- hexagonal BeS (beryllium sulfide) [P6$_{3}$mc, No. 186]: DFT-HSE06 electronic permittivity 4.90, refractive index 2.21, birefringence 0.006, reflectance below the gap 0.143, electronic polarisability 3.89 Å³ per formula unit
- orthorhombic C$_{10}$H$_{8}$Cl$_{2}$MnN$_{2}$ [Pban, No. 50]: DFT-HSE06 electronic permittivity 3.09, refractive index 1.76, birefringence 0.329, reflectance below the gap 0.075, electronic polarisability 24.5 Å³ per formula unit
- monoclinic As$_{3}$PSi$_{2}$Zn$_{2}$ [C2, No. 5]: HSEsol electronic permittivity 9.97, lowest optical vibration at Γ 85 cm⁻¹, highest vibration at Γ, with the longitudinal shift 491 cm⁻¹
- rhombohedral MgSrTe$_{2}$ [R$\bar{3}$m, No. 166]: DFT-HSE06 electronic permittivity 6.39, refractive index 2.53, birefringence 0.015, reflectance below the gap 0.188, electronic polarisability 19.2 Å³ per formula unit
- monoclinic Al$_{2}$O$_{7}$Si$_{2}$ [C2/m, No. 12]: DFT-r2SCAN electronic permittivity 2.89, ionic permittivity 9.17, refractive index 1.70, birefringence 0.049, reflectance below the gap 0.067, electronic polarisability 9.93 Å³ per formula unit; vs lab value: Al2O7Si2 (high-pressure phase): refractive index = 1.757 (at 589 nm, mean index, synthesised above about 100 kbar, possible OH content)
- monoclinic In$_{2}$O$_{7}$Ti$_{2}$ [C2/m, No. 12]: DFT-HSE06 electronic permittivity 3.91, refractive index 1.98, birefringence 0.084, reflectance below the gap 0.108, electronic polarisability 17.7 Å³ per formula unit
- tetragonal Ca$_{2}$OSb$_{2}$Sr$_{2}$ [I4/mmm, No. 139]: DFT-HSE06 electronic permittivity 7.19, refractive index 2.68, birefringence 0.102, reflectance below the gap 0.209, electronic polarisability 30.8 Å³ per formula unit
- monoclinic O$_{3}$SiV [C2/c, No. 15]: r²SCAN+U and HSE06 electronic permittivity 3.39, ionic permittivity 3.05, refractive index 1.84, birefringence 0.093, reflectance below the gap 0.088, electronic polarisability 5.57 Å³ per formula unit
- monoclinic Cd$_{2}$MgTe$_{3}$ [Cc, No. 9]: DFT-HSE06 electronic permittivity 6.22, refractive index 2.49, birefringence 0.004, reflectance below the gap 0.183, electronic polarisability 31.1 Å³ per formula unit
- monoclinic Ga$_{2}$InMoO$_{6}$ [C2/c, No. 15]: DFT-HSE06 electronic permittivity 3.97, refractive index 1.99, birefringence 0.109, reflectance below the gap 0.110, electronic polarisability 14.4 Å³ per formula unit
- orthorhombic ZnSeO$_{4}$ (zinc selenate) [Cmcm, No. 63]: DFT-HSE06 electronic permittivity 3.16, refractive index 1.78, birefringence 0.048, reflectance below the gap 0.078, electronic polarisability 7.27 Å³ per formula unit
- paramontroseite VO2 [Pnma]: r²SCAN+U and HSE06 electronic permittivity 5.82, ionic permittivity 37.0, refractive index 2.41, birefringence 0.534, reflectance below the gap 0.171, electronic polarisability 4.74 Å³ per formula unit; vs lab value: VO2 (P21/c): electronic permittivity = 9.7, refractive index = 2.76 (at 3400 nm)
- Pb3SnTe4 [P4/mmm]: DFT-HSE06 electronic permittivity 26.0, refractive index 5.10, birefringence 0.036, reflectance below the gap 0.452, electronic polarisability 57.3 Å³ per formula unit; vs lab value: Sn0.25Pb0.75Te (alloy, Fm-3m): electronic permittivity = 38 (film, 300 K, infrared reflectivity)
- tetragonal Be$_{2}$GeP$_{4}$Si [I$\bar{4}$, No. 82]: DFT-r2SCAN electronic permittivity 9.15, ionic permittivity 1.18, refractive index 3.02, birefringence 0.006, reflectance below the gap 0.253, electronic polarisability 23.8 Å³ per formula unit
- monoclinic Ba$_{2}$GeO$_{10}$Si$_{3}$ [P2$_{1}$, No. 4]: DFT-HSE06 electronic permittivity 2.62, refractive index 1.62, birefringence 0.032, reflectance below the gap 0.056, electronic polarisability 20.7 Å³ per formula unit
- AgSeO4 [C2/c]: DFT-HSE06 electronic permittivity 3.73, refractive index 1.93, birefringence 0.320, reflectance below the gap 0.101, electronic polarisability 10.6 Å³ per formula unit